PBE run on rock-salt ZrN [Fm-3m, #225], biaxial ε∥ = +1.2%, (001) plane finished: DOS near EF (about ±0.2 eV) = 0.343 states/eV per atom, average electron speed at the Fermi level = 9.875 10⁵ m/s, isotropically averaged Drude plasma energy = 8.547 eV, Drude plasma frequency for light polarized in the basal plane = 8.477 eV, unscreened plasma frequency along c = 8.685 eV, directionally averaged resistivity–mean free path product = 6.869 10⁻¹⁶ Ω m²; vs experimental value: ZrN (Fm-3m): plasma energy 7.35 eV (film, 295 K, Drude-Lorentz fit to published optical spectra), plasma energy 7.66 eV (film, 295 K, Drude-Lorentz fit to published optical spectra)
PBE run on La2MgPtGe2 [P3m1, #156] finished: net magnetization = 0.00 μ_B/atom